Simulation summary

barium chlorite (Ba(ClO2)2) (Imm2) by G0W0 from r2SCAN => minimum direct G0W0 band gap (r2SCAN starting point) 5.11 eV, Eg,dir − Eg (G0W0 on r2SCAN) 0.00 eV
Li2Cd2O3 (C2/m) by G0W0 from r2SCAN => minimum direct G0W0 band gap (r2SCAN starting point) 2.10 eV, Eg,dir − Eg (G0W0 on r2SCAN) 0.19 eV
lead hafnium oxide (PbHfO3) (R3c), start: r²SCAN by G0W0 from r2SCAN => minimum direct G0W0 band gap (r2SCAN starting point) 4.46 eV, Eg,dir − Eg (G0W0 on r2SCAN) 0.00 eV; vs experiment: PbHfO3 (perovskite, Pbam): band gap 3.4 eV (optical measurement)
ZnSc2S4 (Fd-3m) by G0W0 from r2SCAN => minimum direct G0W0 band gap (r2SCAN starting point) 2.05 eV, Eg,dir − Eg (G0W0 on r2SCAN) 0.00 eV; vs experiment: band gap 2.07 eV (powder, diffuse reflectance)
niobium oxydibromide (NbOBr2) (C2), start: r²SCAN by G0W0 from r2SCAN => minimum direct G0W0 band gap (r2SCAN starting point) 2.23 eV, Eg,dir − Eg (G0W0 on r2SCAN) 0.13 eV
K2ZnO2 (Ibam) by G0W0 from r2SCAN => minimum direct G0W0 band gap (r2SCAN starting point) 4.50 eV, Eg,dir − Eg (G0W0 on r2SCAN) 0.00 eV
RaSrHf2O6 (Cmmm) by G0W0 from r2SCAN => minimum direct G0W0 band gap (r2SCAN starting point) 6.00 eV, Eg,dir − Eg (G0W0 on r2SCAN) 0.03 eV
CaCdO2 (I41/amd), start: r²SCAN by G0W0 from r2SCAN => minimum direct G0W0 band gap (r2SCAN starting point) 3.76 eV, Eg,dir − Eg (G0W0 on r2SCAN) 0.97 eV; vs experiment: Cd0.5Ca0.5O (alloy, Fm-3m): optical gap 2.83 eV
monoclinic gallium sesquiselenide by G0W0 from r2SCAN => minimum direct G0W0 band gap (r2SCAN starting point) 2.48 eV, Eg,dir − Eg (G0W0 on r2SCAN) 0.00 eV; vs experiment: band gap 1.98 eV (β, 300 K, electrical)
LiZrPdTl (F-43m), start: r²SCAN by G0W0 from r2SCAN => minimum direct G0W0 band gap (r2SCAN starting point) 1.52 eV, Eg,dir − Eg (G0W0 on r2SCAN) 0.73 eV
CsCl-type RbBr (Pm-3m) by G0W0 from r2SCAN => minimum direct G0W0 band gap (r2SCAN starting point) 7.27 eV, Eg,dir − Eg (G0W0 on r2SCAN) 0.16 eV; vs experiment: RbBr (Fm-3m): band gap 7.5 eV (at an uncertain temperature)
K2PdS2 (Immm) by G0W0 from r2SCAN => minimum direct G0W0 band gap (r2SCAN starting point) 3.01 eV, Eg,dir − Eg (G0W0 on r2SCAN) 0.51 eV
Ca3CrN4 (P-421c) by G0W0 from r2SCAN => minimum direct G0W0 band gap (r2SCAN starting point) 2.35 eV, Eg,dir − Eg (G0W0 on r2SCAN) 0.00 eV
tungsten sulfide tetrabromide (WSBr4) (I4) by G0W0 from r2SCAN => minimum direct G0W0 band gap (r2SCAN starting point) 2.83 eV, Eg,dir − Eg (G0W0 on r2SCAN) 0.11 eV
ordered In0.25Ga0.75Se0.5S0.5 (P3m1), start: r²SCAN by G0W0 from r2SCAN => minimum direct G0W0 band gap (r2SCAN starting point) 2.09 eV, Eg,dir − Eg (G0W0 on r2SCAN) 0.00 eV
KAlTiO4 (I-4) by G0W0 from r2SCAN => minimum direct G0W0 band gap (r2SCAN starting point) 7.31 eV, Eg,dir − Eg (G0W0 on r2SCAN) 0.00 eV
magnesium indium telluride (MgIn2Te4) (I-4), start: r²SCAN by G0W0 from r2SCAN => minimum direct G0W0 band gap (r2SCAN starting point) 2.37 eV, Eg,dir − Eg (G0W0 on r2SCAN) 0.00 eV
LiRhTiO4 (Imma), start: r²SCAN by G0W0 from r2SCAN => minimum direct G0W0 band gap (r2SCAN starting point) 2.56 eV, Eg,dir − Eg (G0W0 on r2SCAN) 0.00 eV
Ba2LaN2Cl (Pc), start: r²SCAN by G0W0 from r2SCAN => minimum direct G0W0 band gap (r2SCAN starting point) 2.17 eV, Eg,dir − Eg (G0W0 on r2SCAN) 0.02 eV
Ra2CdAs2 (Ibam), start: r²SCAN by G0W0 from r2SCAN => minimum direct G0W0 band gap (r2SCAN starting point) 1.46 eV, Eg,dir − Eg (G0W0 on r2SCAN) 0.07 eV
lithium metaphosphate (LiPO3) (Pbcm), start: r²SCAN by G0W0 from r2SCAN => minimum direct G0W0 band gap (r2SCAN starting point) 10.02 eV, Eg,dir − Eg (G0W0 on r2SCAN) 0.18 eV
La2O2Te (I4/mmm), start: r²SCAN by G0W0 from r2SCAN => minimum direct G0W0 band gap (r2SCAN starting point) 3.92 eV, Eg,dir − Eg (G0W0 on r2SCAN) 0.58 eV
Sr2MgGe2O7 (P-421m) by G0W0 from r2SCAN => minimum direct G0W0 band gap (r2SCAN starting point) 6.72 eV, Eg,dir − Eg (G0W0 on r2SCAN) 0.10 eV
RhPS (Pmn21) by G0W0 from r2SCAN => minimum direct G0W0 band gap (r2SCAN starting point) 1.63 eV, Eg,dir − Eg (G0W0 on r2SCAN) 0.40 eV
K2HgSnSe4 (I-42m), start: r²SCAN by G0W0 from r2SCAN => minimum direct G0W0 band gap (r2SCAN starting point) 2.90 eV, Eg,dir − Eg (G0W0 on r2SCAN) 0.03 eV
Mg2TiS4 (Cmmm), start: r²SCAN by G0W0 from r2SCAN => minimum direct G0W0 band gap (r2SCAN starting point) 1.79 eV, Eg,dir − Eg (G0W0 on r2SCAN) 0.00 eV
K2MgGeSe4 (I-42m) by G0W0 from r2SCAN => minimum direct G0W0 band gap (r2SCAN starting point) 3.70 eV, Eg,dir − Eg (G0W0 on r2SCAN) 0.04 eV
antimony telluride iodide (SbTeI) (C2/m) by G0W0 from r2SCAN => minimum direct G0W0 band gap (r2SCAN starting point) 1.86 eV, Eg,dir − Eg (G0W0 on r2SCAN) 0.47 eV
Rb2Ni3S4 (Fmmm) by G0W0 from r2SCAN => minimum direct G0W0 band gap (r2SCAN starting point) 1.79 eV, Eg,dir − Eg (G0W0 on r2SCAN) 0.14 eV
HgMo3Te2Se4 (P-6m2), start: r²SCAN by G0W0 from r2SCAN => minimum direct G0W0 band gap (r2SCAN starting point) 1.57 eV, Eg,dir − Eg (G0W0 on r2SCAN) 0.62 eV
ZnF2 (Pbcn) by G0W0 from r2SCAN => minimum direct G0W0 band gap (r2SCAN starting point) 8.07 eV, Eg,dir − Eg (G0W0 on r2SCAN) 0.02 eV; vs experiment: ZnF2 (P42/mnm): band gap 7.0 eV
RbHTeO3 (P-1) by G0W0 from r2SCAN => minimum direct G0W0 band gap (r2SCAN starting point) 5.89 eV, Eg,dir − Eg (G0W0 on r2SCAN) 0.17 eV